r²SCAN gives CuScOTe (P4/nmm) (remark: without LO-TO splitting) an ω_max(Γ) of 519 cm-1. optB88-vdW gives tetragonal Ba2SrCa (P4mm) (remark: without LO-TO splitting) an ω_max(Γ) of 124 cm-1. PET-MAD-S 1.6 (machine-learned potential) gives monoclinic GeAl2S4 (C2/m) (remark: without LO-TO splitting) an ω_max(Γ) of 425 cm-1. HSE predicts that cubic InBi (Fm-3m) (remark: without LO-TO splitting) has an ω_max(Γ) of 89 cm-1. SOGGA gives trigonal Zn2Hg4Se5Te (P3m1) (remark: without LO-TO splitting) an ω_max(Γ) of 218 cm-1. LDA gives tetragonal Hg3ZnTe4 (I-42m) (remark: without LO-TO splitting) an ω_max(Γ) of 182 cm-1. r²SCAN gives tetragonal Rh2TeO6 (P4_2/mnm) (remark: has imaginary modes; without LO-TO splitting) an ω_max(Γ) of 771 cm-1. HSE predicts that tetragonal Ti4CuNi (P4/mmm) (remark: without LO-TO splitting) has an ω_max(Γ) of 325 cm-1. GGA-PBEsol gives cubic TiAgZn2 (Fm-3m) (in the unit cell of ZrAgZn2) (remark: without LO-TO splitting) an ω_max(Γ) of 205 cm-1. AM05 gives tetragonal MgLa2TlN (P4/mmm) (remark: without LO-TO splitting) an ω_max(Γ) of 366 cm-1. PET-MAD-S 1.6 (machine-learned potential) gives tetragonal ZrGeO4 (I4_1/a) (remark: without LO-TO splitting) an ω_max(Γ) of 785 cm-1. In experiments on it, the highest zone-centre phonon is 802 cm⁻¹ (powder, Raman spectroscopy). r²SCAN gives orthorhombic Bi3TeO7 (C222_1) (remark: has imaginary modes; without LO-TO splitting) an ω_max(Γ) of 598 cm-1. HSE gives hexagonal ZrAuCd4 (P6/mmm) (remark: without LO-TO splitting) an ω_max(Γ) of 166 cm-1. SevenNet-0 (machine-learned potential) predicts that AgAuSn (I4mm) (remark: without LO-TO splitting) has an ω_max(Γ) of 121 cm-1. GGA-PBEsol gives K5H4I (Immm) (remark: without LO-TO splitting) an ω_max(Γ) of 690 cm-1. PET-OMat-S (machine-learned potential) gives tetragonal Cs3MoO8 (I-42m) (remark: without LO-TO splitting) an ω_max(Γ) of 931 cm-1.